Compound  Space group  Case  Method  Theoretical band gap [eV]  lab value
C16H30Cl4N4O2U  P-1  -  HSE06  3.9  -
Ti4Y2Ba4O15  R3, #146  -  r2SCAN  2.3  -
ordered In0.75Al0.25P  R3m, #160  sheared by +2.25% between the [11-20] and [0001] axes  HSE06  1.9  In0.75Al0.25P (alloy, P63mc): band gap 2.05 eV (nanostructure, 300 K, cathodoluminescence)
TiMg6O8  Fm-3m, #225  -  HSE06  5.5  -
CuRb3F7  P4/mbm, #127  -  HSE06  0.6  -
InGa3N4  I-42m  -  HSE06  2.1  InGa3N4 (alloy, P63mc): band gap 2.55 eV (film, 105 nm, 295 K, optical transmission)
W3Ti3Ge2Si  P-62m, #189  -  SCAN  0.0  -
InLuB2O6  R-3, #148  -  DD-RSH-CAM  7.5  -
InCu2Lu2  P4/mbm, #127  -  r2SCAN+rVV10  0.0  -
C17H10N4O5  C2/c, #15  -  HSE06  2.9  -
Sn2ZrSc3C2  P3m1, #156  -  r2SCAN  0.0  -
VMoO2  Pc  -  HSE06  0.0  -
Ag3As2  P4/mmm, #123  -  r2SCAN+rVV10  0.0  -
C6H4ClBi3  P-1, #2  -  HISS  0.7  -
Hf4Ir2Pd2Sn2SbAs  R3m  -  r2SCAN  0.5  -
InIr7  Fm-3m, #225  -  vdW-DF-cx  0.0  -
Bi2FeLa6  P-62m, #189  -  r2SCAN+rVV10  0.0  -
ordered Cd0.75Hg0.25Te  Fmm2, #42  +0.75% [110] uniaxial strain  GW (G₀W₀@r2SCAN)  1.1  Cd0.75Hg0.25Te (alloy, F-43m): optical gap 1.03 eV (film, electrodeposited, annealed at 300 C, optical absorption)
wurtzite indium nitride  -  -  HSE06  0.7  band gap 0.7 eV (photoluminescence)
Na5GeAs3  P2_1/c, #14  -  HSE06  1.3  -
ScAgF4  P2_1/c, #14  -  r2SCAN  2.7  -
Ni2CuTi5  Imm2  -  r2SCAN+rVV10  0.0  -
Rb2ZrTe3  P21/c  -  HSE06  0.8  -
Y2Cu2Zn  Immm  on the lattice of Y2Pt2Zn  HSE03  0.0  -